DFT results

r2SCAN+rVV10 gives CoVO3 (R-3) a ρ_calc of 5.37 g cm⁻³, an E_hull (compound itself excluded from the hull) of 18 meV/atom and a cohesive energy of 5.79 eV atom⁻¹. HSE gives Ti17O24S10 (C2, monoclinic) a calculated smallest direct gap of 1.46 eV. PBE+D3 gives germanium carbide (GeC) (R-3m, rhombohedral) (+2.4% uniaxial strain along [0001], other dimensions held) a CBM effective mass of 0.29 m_e. r2SCAN+D3(BJ) predicts that defect chalcopyrite HgGa2Te4 (I-4) has a calculated minimum vertical band gap of 1.223 eV. HSE06@PBE gives MgPbSSe (P3m1, trigonal) (at 2 GPa) a calculated minimum vertical band gap of 1.713 eV. r²SCAN predicts that AgNaCl2 (P4/mmm, tetragonal) has a CBM effective mass of 0.33 m_e. HSE predicts that rhombohedral chromium(III) chloride has a highest spin magnetic moment among all atomic sites of 2.776 μB. In experiments on it, the ordered moment is 2.86 μB (for Cr, at 5.5 K, by neutron diffraction, on a single crystal). GGA-PBE predicts that zirconium digermanide (ZrGe2) (Cmcm, orthorhombic) has a shear modulus of elasticity of 72.4 GPa and an E of 178 GPa.